Calculated properties

* PdRuIr2Te8 (space group P-1): r2SCAN+rVV10 theoretical E_g 0.00 eV
* ordered RuGe0.75Si0.25 (space group R3): DFT-r2SCAN theoretical E_g 0.19 eV
* K3SrCe2O6 (space group C2/m): DFT-HSE06 theoretical E_g 0.55 eV
* SrCa5P3At3 (space group Cm), at 3 GPa: rev-vdW-DF2 theoretical E_g 1.52 eV
* Mg2HgCdTe4 (space group I-42m): r2SCAN+rVV10 theoretical E_g 1.45 eV
* Ag2AuVS4 (space group I-42m), (100)-oriented surface, 8.3 Å film: DFT-HSE06 theoretical E_g 0.69 eV
* Tb2ErN3 (space group P-3m1): DFT-r2SCAN (remark: 4f levels left out) theoretical E_g 0.35 eV
* Rb3Ce2TmS6 (space group C2/m): r2SCAN+rVV10 (remark: 4f levels left out) theoretical E_g 0.87 eV
* LiSrGaN2 (space group P2_1/c): DFT-r2SCAN theoretical E_g 2.38 eV
* SrAu2SnSe4 (space group I222), at 8 GPa: DFT-PBEsol (remark: doubtful: it relaxed to a cell whose proportions differ from the given one's by over 8%) theoretical E_g 0.00 eV
* K2Mg3Br8 (space group C2/m): DFT-HSE06 theoretical E_g 5.27 eV
* YPdF6 (space group P-1): DFT-HSE06 theoretical E_g 2.85 eV
* Hf2CSn MAX phase (space group P63/mmc), +6.75% shear strain between [1-100] and [0001]: DFT (LDA) theoretical E_g 0.00 eV
* InSiSe3 (space group R-3): DFT-HSE06 theoretical E_g 1.55 eV
* ordered Mg0.5Zn0.5O (space group P4/mmm), at 5 GPa: DFT-HSE06 theoretical E_g 3.50 eV [experimental value: Mg0.5Zn0.5O (alloy, P63mc): band gap 4.5 eV (film)]
* TaVO4 (space group I41md): DFT-HSE06 theoretical E_g 2.75 eV
* Sc3AlC (space group P6_3/mmc), on the lattice of Sc3AlO: DFT-HSE06 theoretical E_g 0.00 eV
* Ba2PtSn (space group P2_1/m): DFT-HSE06 theoretical E_g 0.00 eV
* YLaO3 (space group R32): DD-RSH-CAM theoretical E_g 6.61 eV
* Cs2MgH4 (space group I4/mmm), -0.8% uniaxial strain along [100]: DFT (LDA) theoretical E_g 2.76 eV
* CsKHfS3 (space group C2/c): r2SCAN+rVV10 theoretical E_g 2.59 eV
* ordered Sn1.5Ge1.5Cl8 (space group P1): DFT-HSE06 theoretical E_g 2.50 eV
* Ba3NS (space group C2/c): DFT-HSE06 theoretical E_g 0.17 eV
* Li4CoTeO6 (space group C2): DFT-HSE06 theoretical E_g 3.91 eV